Laboratory data

[experimental] DyFe4Ge2 (ZrFe4Si2 type, P42/mnm, 14 atoms per cell): unit-cell volume = 206 Å³
[experimental] Ti(CoO2)2 (alloy, Fd-3m, Z = 8, synchrotron powder XRD): unit-cell volume = 603 Å³
[experimental] Sc2InNi2 (P4/mbm, 10 atoms per cell, X-ray powder diffraction): unit-cell volume = 171 Å³
[experimental] Ca2MnO4 (K2MgF4 type, I4/mmm, 14 atoms per cell): unit-cell volume = 163 Å³
[experimental] LiPPbO4 (Pna21, 56 atoms per cell, diffraction): unit-cell volume = 730 Å³
[experimental] ZnH6Se2O8 (P21/c, Z = 2, diffraction): unit-cell volume = 365 Å³
[experimental] TmBPd3 (Pm-3m, Z = 1, diffraction): unit-cell volume = 69 Å³
[experimental] SnSb2Te4 (R-3m, hexagonal axes, Z = 3, powder, synchrotron X-ray diffraction): unit-cell volume = 663 Å³
[experimental] LaCl3 (Y(OH)3 type, P63/m, Z = 2): unit-cell volume = 212 Å³
[experimental] C6H6HoNO8 (P-1, 44 atoms per cell, 298 K, diffraction): unit-cell volume = 442 Å³
[experimental] Ga2MnNi (cubic austenite, Fm-3m, 16 atoms per cell): unit-cell volume = 199 Å³
[experimental] AgSbF6 (Ia-3, Z = 8, diffraction): unit-cell volume = 941 Å³
[experimental] K2ScSi2O6F (P42/mnm, 48 atoms per cell, 293 K, diffraction): unit-cell volume = 669 Å³
[experimental] Ba2CuTeO6 (I4/m, 20 atoms per cell, diffraction): unit-cell volume = 270 Å³
[experimental] Bi2S3 (Pnma, Z = 4, diffraction): unit-cell volume = 502 Å³
[experimental] KZn13 (D2_3, Fm-3c, 112 atoms per cell): unit-cell volume = 1880 Å³
[experimental] Ca2Hf7O16 (R-3, hexagonal axes, Z = 3, diffraction): unit-cell volume = 916 Å³
[experimental] NaMg3Al6B3Si6O27(OH)4 (dravite (tourmaline type), R3m, hexagonal axes, 162 atoms per cell): unit-cell volume = 1590 Å³
[experimental] Mo5PB2 (tetragonal Cr5B3-type (T2 phase), I4/mcm, Z = 4, 300 K, powder XRD): unit-cell volume = 395 Å³
[experimental] RbH2PO4 (KDP type, I-42d, 32 atoms per cell, 298 K): unit-cell volume = 422 Å³
[experimental] Sn (white, tetragonal, I41/amd, 4 atoms per cell): unit-cell volume = 107 Å³
[experimental] CdS (zincblende, F-43m, Z = 4, 298 K): unit-cell volume = 198 Å³
[experimental] LiEu2IrO6 (P21/c, Z = 2, diffraction): unit-cell volume = 234 Å³
[experimental] ZnSe (cubic, F-43m, 8 atoms per cell): unit-cell volume = 182 Å³
[experimental] LiBiF6 (R-3, hexagonal axes, 24 atoms per cell, diffraction): unit-cell volume = 325 Å³
[experimental] La2O2S (Ce2O2S type, P-3m1, 5 atoms per cell): unit-cell volume = 99 Å³
[experimental] Pt7Mg (cubic, Fm-3m, 32 atoms per cell): unit-cell volume = 479 Å³
[experimental] MnAs (NiAs type, P63/mmc, Z = 2, 298 K): unit-cell volume = 68 Å³
[experimental] Ag2Se (P2221, 12 atoms per cell, diffraction): unit-cell volume = 240 Å³
[experimental] EuNi5 (P6/mmm, Z = 1, diffraction): unit-cell volume = 82 Å³
[experimental] C11H7ClFN3O (P-1, Z = 2, 180 K, diffraction): unit-cell volume = 523 Å³
[experimental] Ca (α, fcc, Fm-3m, 4 atoms per cell, electrolytic): unit-cell volume = 173 Å³